DFT results

Crystal; Space group; Case; Method; Remark; Result; lab value
ilmenite-type ZnTiO3; No. 148; Sb replacing Zn, substitution level 1/8; DFT (PBEsol); -; "net μ_spin per cell 0.981 Bohr magnetons; largest local magnetic moment (spin contribution) 0.119 Bohr magnetons"; -
hexagonal Zr5Ga4; No. 193; -; DFT (r2SCAN); -; V/N 19.4 Å^3/atom; -
cubic Y2O3; No. 206; ISPIN = 1; DFT (r2SCAN); -; V/N 14.9 Å^3/atom; Y2O3 (Ia-3): volume = 14.87 Å³/atom (diffraction)
MgCd2Sb6; F222; temperature: 600, bands: hse06, carriers: electrons, doping: 19; strained cells' stresses (r2SCAN+rVV10); -; longitudinal modulus M passed to AMSET 56 GPa; -
cubic Zr2Co6B; No. 225; -; DFT (r2SCAN); -; ΔH_f -0.25 eV atom⁻¹; -
(11-22) trigonal Na4Li2O surface; No. 164; -; DFT (r2SCAN); perhaps lowered by a distortion; specific surface energy 0.13 J/m2; -
hexagonal ScAg2In; No. 194; -; DFT (r2SCAN); -; calculated energy gap 0.00 eV; -
tetragonal CaAgMgF6; No. 102; -; DFT (r2SCAN); -; "largest spin magnetic moment in an atom-centered sphere 0.60 Bohr magnetons; relative energy of the lowest-lying non-altermagnetic spin structure (lowest altermagnet taken as zero) -6.8 meV per magnetic atom"; -